HSE06 run on VO3 (space group C2/m), (100) surface, ending in O over O, from the bulk band edges finished: VBM depth below vacuum = 8.10 eV
HSE06 run on Ag3In2(PO4)3(1 0 0) surface (space group C2/c, No. 15), terminated by O over O and Ag3P, from the bulk band edges finished: VBM depth below vacuum = 6.96 eV
HSE06 run on La4Cu6MnS10(0 1 -1) surface (space group P-1, No. 2), terminated by Cu over S, from the bulk band edges finished: VBM depth below vacuum = 5.31 eV
r2SCAN+rVV10 run on HgCd2Te2Se(1 0 0) surface (space group Cmc2_1, No. 36), terminated by HgSe over Cd, from the bulk band edges finished: VBM depth below vacuum = 5.50 eV
r²SCAN run on Si3Ge2Sn(0 1 0) surface (space group Cm, No. 8), hydrogen-terminated film, 8.0 Å thick finished: VBM depth below vacuum = 4.70 eV
r2SCAN+rVV10 run on PbSn3Te4(0 1 0) surface (space group Cmmm, No. 65), terminated by PbSnTe2 over Sn2Te2, from the bulk band edges finished: VBM depth below vacuum = 3.72 eV
r²SCAN run on BiScO3(1 0 0) surface (space group C2/m, No. 12), terminated by O over Bi, from the bulk band edges finished: VBM depth below vacuum = 5.18 eV
LDA run on BiGaO3 (space group Pmc21), (010) surface, 5.9 Å film finished: VBM depth below vacuum = 5.73 eV
r²SCAN run on GeO, ultrathin sheet finished: VBM depth below vacuum = 6.05 eV
r²SCAN run on ScSbS3(2 1 0) surface (space group Pna2_1, No. 33) finished: VBM depth below vacuum = 5.78 eV
HSE06 run on Sr2Cu2ZrSe5(3 1 -1) surface (space group C2/m, No. 12), terminated by Cu over SrSe, from the bulk band edges finished: VBM depth below vacuum = 4.48 eV
HSE06 run on Cu2CdSnSeS3(0 1 0) surface (space group Cm, No. 8), terminated by CuS over CuS, from the bulk band edges finished: VBM depth below vacuum = 6.18 eV
HSE06 run on orthorhombic GeS2(1 1 1) surface (space group Fdd2, No. 43), terminated by S over S and 2 S, from the bulk band edges finished: VBM depth below vacuum = 6.96 eV
r²SCAN run on Ca5CuO6(1 3 1) surface (space group C2/m, No. 12), terminated by Ca5CuO6 over Ca5CuO6, from the bulk band edges finished: VBM depth below vacuum = 3.73 eV
r²SCAN run on Ba3CaPdO6 (space group R-3c), (11-20) surface, ending in 2 Ba over 2 O, from the bulk band edges finished: VBM depth below vacuum = 3.34 eV
mBEEF run on Gd2S3-type Sc2O3(1 0 0) surface, 8.4 Å slab finished: VBM depth below vacuum = 6.85 eV
mBEEF run on Ag2AlBSe4(1 0 0) surface (space group I-4, No. 82), 5.8 Å slab finished: VBM depth below vacuum = 6.24 eV
r²SCAN run on YNiSb (space group F-43m), (100) surface, ending in half a plane of Ni over YSb, from the bulk band edges finished: VBM depth below vacuum = 3.70 eV
r²SCAN run on SrRh2(P2O7)2(0 1 0) surface (space group P-1, No. 2), terminated by half a layer of SrRh over O, from the bulk band edges finished: VBM depth below vacuum = 4.49 eV
r2SCAN+D4 run on 2H-MoS2(0001) surface finished: VBM depth below vacuum = 5.69 eV; vs experiment: MoS2 (2H monolayer, P63/mmc): surface ionisation energy = 6.02 eV (monolayer, UPS)
r2SCAN+rVV10 run on AgAlTeSe(1 1 0) surface (space group Cc, No. 9), terminated by Te over Al, from the bulk band edges finished: VBM depth below vacuum = 5.69 eV
LDA run on ZrPtSSe3 (space group Cm, No. 8), ultrathin sheet, 2 ML (remark: doubtful) finished: VBM depth below vacuum = 5.31 eV
HSE06 run on Ag2MgFeF7 (space group Imma), (013) surface, ending in 2 F over F, from the bulk band edges finished: VBM depth below vacuum = 7.54 eV
HSE06 run on Cu2GaAlSe4 (space group I-4), (001) surface, ending in half a plane of CuGa over 2 Se, from the bulk band edges finished: VBM depth below vacuum = 5.67 eV
PBEsol run on ZrO2(1 1 0) surface (space group Pca2_1, No. 29), 7.3 Å slab finished: VBM depth below vacuum = 5.81 eV
r²SCAN run on Mg2C3(2 0 -1) surface (space group C2/m, No. 12), terminated by C over Mg, C and Mg, from the bulk band edges finished: VBM depth below vacuum = 4.08 eV
r²SCAN run on pyrochlore Y2Ru2O7(3 1 1) surface, terminated by O over 0.5 O (out of 2 O), Y2Ru (out of Y3Ru) and 2 O, from the bulk band edges finished: VBM depth below vacuum = 5.02 eV
r2SCAN+U run on Mn3(PO4)2(1 0 -4) surface (space group P2_1/c, No. 14), terminated by O over O, from the bulk band edges finished: VBM depth below vacuum = 6.81 eV
HSE06 run on DyZnPO(0001) surface (space group R-3m, No. 166), terminated by Zn over P, from the bulk band edges (remark: 4f levels left out) finished: VBM depth below vacuum = 4.49 eV
HSE06 run on Bi3GaO6(1 3 0) surface (space group Cmc2_1, No. 36), terminated by O over Bi2O, from the bulk band edges finished: VBM depth below vacuum = 6.03 eV
HSE06 run on Ba5Sb4(2 0 1) surface (space group Cmce, No. 64), terminated by half a layer of Ba over Ba and 2 Sb, from the bulk band edges finished: VBM depth below vacuum = 3.17 eV
HSE06 run on Mg2CdZnSe4(0 0 1) surface (space group I-42m, No. 121), terminated by half a layer of Mg over 2 Se, from the bulk band edges finished: VBM depth below vacuum = 7.74 eV